Simulation summary

crystal  symmetry  system  observed  functional  remark  result
diamond-cubic germanium  -  complex formed by substitutional Sb and substitutional P (Sb$_{\mathrm{Ge}}$–P$_{\mathrm{Ge}}$)  -  HSE06  -  metastable (2+/+) defect level above the top of the valence band 0.50 eV; metastable (2+/+) defect level below the bottom of the conduction band 0.25 eV; metastable (+/0) defect level above the top of the valence band 0.31 eV; metastable (+/0) defect level below the bottom of the conduction band 0.43 eV
Pd2CuAu  R3m  -  -  r2SCAN  -  electronic density of states at the Fermi level N(E$_{F}$) 0.53 per eV per atom
Hf$_{2}$MoAu  P4/mmm  -  -  PBEsol  -  mean atomic volume 18.3 Å^3/atom
ordered CdSe$_{0.8}$Te$_{0.2}$  R-3m  -  -  PBEsol  -  lowest zone-center optical phonon frequency (negative if imaginary) 35.98 1/cm
Ag4Zn2Al5  C2/m  -  -  r2SCAN  -  worst-axis ρ$_{0λ}$ 19.5 ×10⁻¹⁶ Ω m²
Hg3AsS4Cl  P63mc  on the r2SCAN structure  optical gap 2.41 eV (taken as an indirect gap, at room temperature, from a Tauc plot of absorption, on a single crystal)  evGW0  -  calculated band gap 2.73 eV
BaAuSn  Imm2  -  -  OFR2  doubtful: it includes the strain energy of another functional's geometry  ΔH$_{f}$ -0.77 eV atom⁻¹
LaAlGeO5  C2/c, No. 15  F(O) center (3-fold site), 1 of 20 replaced  -  r2SCAN  -  lattice parameter a 6.682 Å; lattice constant b 8.984 Å; c-axis lattice parameter 6.982 Å; average nearest-neighbor distance at the 2-coordinate dopant site 1.944 Å; ΔV$_{atom}$/V$_{atom}$ 1.632 %
a-Si$_{36.36}$N$_{18.18}$O$_{45.45}$ (at.%)  -  Zr substitutional on Si (Zr$_{\mathrm{Si}}$)  -  HSE06  this method failed its lab check in oxides; a learned potential made the glass; HSE06 spreads holes too much in silica; the carrier often lies away from the defect  standard deviation of the thermodynamic transition level ε(+1/0) with respect to the VBM, over sites 0.18 eV; standard deviation of the thermodynamic transition level ε(0/-1) with respect to the VBM, over sites 0.87 eV
Na$_{2}$HfReO$_{6}$  I4/m  -  -  r2SCAN  -  spectral width of the hyperbolic regime 0.00 eV; average interband ε₂ between 800 and 2500 nm 0.30
TaAu$_{2}$Cu  P4/mmm  (110)-oriented surface, film 8.2 angstroms in thickness  -  r2SCAN+SOC  -  workfunction 4.70 eV
CaMn$_{2}$O$_{4}$  P2$_{1}$/m  -  -  r2SCAN+U  -  mean atoms-in-molecules (AIM) charge on Ca 1.61 e; mean atoms-in-molecules (AIM) charge on Mn 1.77 e; mean atoms-in-molecules (AIM) charge on O -1.29 e
Ag$_{2}$CuAl$_{4}$  P4/mmm  -  -  r2SCAN  -  average DOS within approximately ±0.2 eV of the Fermi level 0.253 states/eV per atom
Mg5AgGa4  P4/mmm  -  -  r2SCAN  -  bulk modulus K 57 GPa
Ca$_{2}$Co$_{2}$RhIr$_{2}$B$_{4}$  Fmmm  -  -  r2SCAN  -  d$_{NN}$(Co–B) 2.07 Å; d$_{NN}$(Ir–B) 2.09 Å; d$_{NN}$(Rh–B) 2.12 Å; d$_{NN}$(Ca–Ir) 3.02 Å
Ti3TaN  C2/m  -  -  r2SCAN  -  mean atomic volume 14.7 Å^3/atom
ordered Hg$_{0.25}$Zn$_{0.75}$CN$_{2}$  I-42m  -  -  r2SCAN  -  mean atomic volume 14.0 Å^3/atom
KAgIBr6  P1  -  -  r2SCAN+rVV10  -  electron DOS mass m$_{de}$ 4.3 mₑ; effective density of states in the conduction band at 300 K 2.2e+20 cm⁻³; splitting between the lowest CB and the next like-spin CB 1.00 eV; hole mass 0.71 mₑ; hole density-of-states effective mass 3.9 mₑ; effective density of states in the valence band at 300 K 1.9e+20 cm⁻³
Ga5N4Sb  I-4m2  -  -  r2SCAN  -  ΔH$_{f}$ -0.33 eV atom⁻¹
zinc-blende aluminum arsenide  F-43m  (001)-plane biaxial strain: -2%  -  AM05  -  strain energy 6.565 meV/atom; average of the two in-plane principal stresses (tension taken as positive) -2.312 GPa
TiV$_{2}$Nb$_{2}$Cr$_{2}$  C2/m  -  -  PBEsol  -  mean atomic volume 14.2 Å^3/atom
Cd2HgSeTe2  Cmc21  -  -  r2SCAN  -  lattice parameter a 13.62 Å; lattice constant b 7.854 Å; c-axis lattice parameter 7.445 Å
Cs2LiNp2S6  C2/m  -  -  r2SCAN+rVV10  -  distance to the convex hull 71 meV/atom; atomisation energy per atom 4.49 eV atom⁻¹; ρ$_{calc}$ 4.71 g/cm³
RbCeNiF6  P-31c  -  -  r2SCAN+U shifted to the HSE06 gap  -  n(0) 1.42; optical permittivity ε$_{opt}$ 2.02; n at 589 nm 1.43; double refraction at long wavelengths 0.028; birefringence at 589 nm 0.029; Abbe number (ν$_{d}$) 84